* Sr3Ca6Mg intermetallic (space group P2_1/m, monoclinic): r²SCAN calculated VBM–CBM gap 0.00 eV
* lithium palladium chloride LiPdCl4 (space group P-1, triclinic): r2SCAN+rVV10 mean atomic volume 20.9 Å^3/atom
* lanthanum thulium oxide LaTmO3 (space group Pnma, orthorhombic), Ce_{La} center: r2SCAN with HSE06 band edges luminescence band width at 300 K for capture of an electron by the defect with charge +1 0.68 eV
* strontium copper silicide Sr2CuSi3 (space group Fmmm, orthorhombic): r²SCAN N_4d(EF) of Sr in states/(eV·Sr atom) 0.14, N_3d(EF) of Cu in states/(eV·Cu atom) 0.029, N_3p(EF) of Si in states/(eV·Si atom) 0.12
* niobium platinum sulfide Nb2PtS5 (space group C2/m, monoclinic): HSE06 calculated VBM–CBM gap 0.15 eV
* barium calcium cadmium bromide BaCaCdBr6 (space group P-31c, trigonal): r2SCAN+rVV10 shifted to the HSE06 gap photon energy hν at the 1 per micron onset of direct absorption 4.91 eV, calculated energy difference ΔE (absorption onset minus band gap) 0.05 eV, photon energy hν at the 10 per micron onset of direct absorption 5.21 eV, linear absorption coefficient (direct transitions, 589 nm) 0.00 per μm, ideal solar cell efficiency η (thickness L = 0.5 μm, direct absorption) 0.0 %
* enargite-type copper selenophosphate, Sb_{Se} center, site multiplicity 4, Wyckoff letter b, coordinates 0.24, 0.66, 0.62: r2SCAN with HSE06 band edges unpaired electron count at charge 0 1, unpaired electron count at charge -1 0.00
* SmAgO2 (space group R-3m): GGA-PBEsol mass density 7.043 g/cm³, average nearest-neighbor distance 2.093 Å, a 3.610 Å, c 18.19 Å, mean distance between the silver site and the 2 closest atoms 2.018 Å
* CsGeICl2 (space group Cm, monoclinic): HSE06 calculated direct band gap 1.41 eV, bandgap calculated with spin–orbit coupling (SOC) 1.37 eV, calculated Eg^dir (with SOC) 1.37 eV
* indium mononitride (space group F-43m, cubic), (110) biaxial strain, ε = -1.5%: vdW-DF3-opt1 (remark: without LO-TO splitting) maximum zone-center phonon frequency (no LO-TO splitting) 463 cm-1 [measured: InN (F-43m): highest zone-centre phonon 457 cm⁻¹ (film, Raman scattering)]
* PtSeTe/PtSTe vdW heterojunction: HSE06 with r2SCAN's spin-orbit shift calculated bandgap of PtSTe 1.230 eV, calculated bandgap of PtSeTe 1.131 eV
* Zn6S3Se2Te (space group P3m1, trigonal): GGA-PBEsol lowest zone-center optical phonon frequency (negative if imaginary) 30.90 cm-1
* cesium molybdenum fluoride Cs2MoF5 (space group P4/mmm, tetragonal), (001) biaxial strain, ε = +1.5%: HSE06 (remark: not the ground state) lowest zone-center optical phonon frequency (negative if imaginary) 33.89 cm-1
* TaNi3 (space group Pmmn): r²SCAN L* 79, redness (a*) 0.00, b* coordinate in CIELAB colour space -2, CIELAB chroma 2
* AlBiSeCl4 (space group I-4, tetragonal), temp. 300 K: r2SCAN+rVV10 median MFP of heat-carrying phonons 13 nm, median group velocity of heat-carrying phonons 1.3 km s⁻¹, median relaxation time τ of the heat carriers 7.1 ps
* amorphous Ge27In18Se55: r2SCAN with HSE06's shift (remark: a learned potential made the glass) refractive index at 1550 nm 3.167
* rubidium magnesium zinc fluoride RbMgZnF6 (space group Imma, orthorhombic): HSE06 maximum absolute local magnetic moment on Zn (atomic-sphere integration) 0.32 Bohr magnetons, maximum absolute local magnetic moment on F (atomic-sphere integration) 0.17 Bohr magnetons
* K2LiVO4 (space group Cmc21): HSE06 calculated direct band gap 5.62 eV
* yttrium dititanate (space group C2/m, monoclinic), conduction-band electrons: r2SCAN with spin–orbit coupling (remark: The electrons are so heavy that they may hop rather than move in bands, which the calculation assumes) thermoelectric power at 600 K and a carrier density of 1e+18 cm⁻³ -864 μV K⁻¹, thermoelectric power at 600 K and a carrier density of 1e+19 cm⁻³ -666 μV K⁻¹, thermoelectric power at 600 K and a carrier density of 1e+20 cm⁻³ -467 μV K⁻¹, thermoelectric power at 600 K and a carrier density of 1e+21 cm⁻³ -268 μV K⁻¹
* magnesium cadmium selenide Mg2CdSe3 (space group Cc, monoclinic): HSE06 magnetization M 0.00 μB per atom
* chromous sulfide (space group P6_3/mmc, hexagonal), constrained to the CrSe lattice: GGA-PBEsol lowest zone-center optical phonon frequency (negative if imaginary) 108.1 cm-1
* ordered CeSn0.75Si0.25 (space group Pm, monoclinic): r²SCAN principal component of the electric field gradient at the silicon site -3.68 ×10²¹ V/m², silicon electric field gradient (EFG) asymmetry parameter 0.12
* lanthanum bismuth oxide LaBiO4 (space group C2/c, monoclinic), Fe_{Bi} center: r2SCAN with HSE06 band edges (remark: further charges may be stable) (0/+1) level relative to the valence band maximum 1.43 eV, (0/+1) level's depth below the conduction band minimum 1.03 eV
* Cr3Ag2SbS8 (space group R-3m, rhombohedral), temp. 300 K: r²SCAN a-axis lattice thermal conductivity 4.7 W m-1 K-1, lattice thermal conductivity κl in the b direction 4.7 W m-1 K-1, c-axis lattice thermal conductivity 4.5 W m-1 K-1
* In2SiO5 (space group Pnnm, orthorhombic): HSE06 magnetization M 0.00 μB per atom
* LuCoIn2 (space group Cmcm), double counting: fixed, bands: r2scan, kelvin: 600: r2SCAN+DMFT at 600 K with a fixed double counting, paramagnetic Eg (DMFT, paramagnetic) 0.0 eV, correlation-induced mass enhancement calculated with DMFT 1.38, DMFT electronic specific heat coefficient per formula unit 9.4 mJ/(mol K²), largest PM-state long-lived site magnetic moment along one axis calculated with DMFT 0.35 Bohr magnetons, largest instantaneous local magnetic moment along one axis from DMFT 1.41 Bohr magnetons
* ScTiAuGa intermetallic (space group P4mm, tetragonal): r²SCAN mean atomic volume 17.5 Å^3/atom
* Ge2S3Se (space group Cm), P substituting for S (site 2 of 3), 16.7% P: optB88-vdW total magnetization of the cell 1 Bohr magnetons, largest single-site spin moment (m_max) 0.303 Bohr magnetons
* lanthanum gallium nitride La6Ga2N (space group C2/m, monoclinic): r²SCAN Fermi-level density of states 0.59 per eV per atom
* CaPtIn5 intermetallic (space group P4/mmm, tetragonal): r²SCAN (remark: metallic, and in good metals electrons carry most of the heat) electronic thermal conductivity from the Wiedemann–Franz law at 300 K 51 W m-1 K-1, ratio of bulk modulus to shear modulus 2.30, compressional wave velocity 3.48 km s⁻¹, S-wave velocity VS 1.83 km s⁻¹, Debye velocity 2.04 km s⁻¹, θD 212 K, amorphous limit of the lattice thermal conductivity 0.48 W m-1 K-1
* Cr2MnFe intermetallic (space group F-43m, cubic): r²SCAN unscreened plasma frequency 2.02 eV, Fermi velocity vF (rms) 1.63 ×10⁵ m/s, ρ·λ 21.8 ×10⁻¹⁶ Ω m², degree of transport spin polarisation 82 %
* yttrium chromium antimonide YCrSb3 (space group Pbcm, orthorhombic): r²SCAN Fermi-level density of states 0.39 per eV per atom